DFT results

When tetragonal Fe₂B (at p = 16 GPa) is calculated with LDA, the magnetic moment per atom is 1.20 Bohr magnetons per atom. Experimentally, Fe2B (I4/mcm) at ambient pressure has a saturation moment per atom of 1.27 μB (extrapolated to 0 K).

We ran r2SCAN on V12Fe3Ni [Pmmm] and found that its magnetic moment per atom is 0.03 Bohr magnetons per atom.

We ran r2SCAN on V2Cr4C3P3 [C2/c] and found that its magnetic moment per atom is 0.00 Bohr magnetons per atom.

When MnFe₁₄Al [Cmmm, orthorhombic] (+1% uniaxial deformation along [001]) is calculated with r2SCAN, the magnetic moment per atom is 2.28 Bohr magnetons per atom.

We ran r2SCAN+rVV10 on NiPd₂Te₂ [P6₃/mmc, hexagonal] (remark: the magnetic order is undecided) and found that its magnetic moment per atom is 0.04 Bohr magnetons per atom.

When Fe₃Cr₂Sb(PO₄)₆ [P1, triclinic] is calculated with r2SCAN+U, the magnetic moment per atom is 0.14 Bohr magnetons per atom.

When Cu2O(SO4) [C2/m] is calculated with revPBE (remark: in its own antiferromagnetic order), the magnetic moment per atom is 0.00 Bohr magnetons per atom. In the lab, CuS0.5O2.5 (alloy, C2/m) shows a saturation moment per atom of 0.0575 μB (along b, 1.5 K, neutron diffraction).

When FeGaO₄ [I4₁md, tetragonal] (+1.6% (001) biaxial strain, out-of-plane dimension fixed) is calculated with r2SCAN, the magnetic moment per atom is 0.00 Bohr magnetons per atom.

We ran r2SCAN on Fe₂Ni₉Rh [P4/mmm, tetragonal] and found that its magnetic moment per atom is 1.18 Bohr magnetons per atom.

When InGe [P4̄m2, tetragonal] is calculated with r2SCAN, the magnetic moment per atom is 0.00 Bohr magnetons per atom.

We ran r2SCAN on BaCrN₂ [P4/nmm, tetragonal] (remark: the magnetic order is undecided) and found that its magnetic moment per atom is 0.50 Bohr magnetons per atom.

We ran r2SCAN on PbP₂N₄ [P6₃, hexagonal] and found that its magnetic moment per atom is 0.00 Bohr magnetons per atom.

When Hf₃Co₈Ni [R3m, rhombohedral] is calculated with r2SCAN, the magnetic moment per atom is 0.88 Bohr magnetons per atom.

We ran r2SCAN on HfCo₁₂B₆ [R3̄m, rhombohedral] and found that its magnetic moment per atom is 0.49 Bohr magnetons per atom.

When LaCoPb [P4/nmm, tetragonal] is calculated with LDA, the magnetic moment per atom is 0.22 Bohr magnetons per atom.

When L10 PtCo is calculated with LDA (remark: not the ground state), the magnetic moment per atom is 0.00 Bohr magnetons per atom. As measured, it has a net moment of 1.2 μB/atom.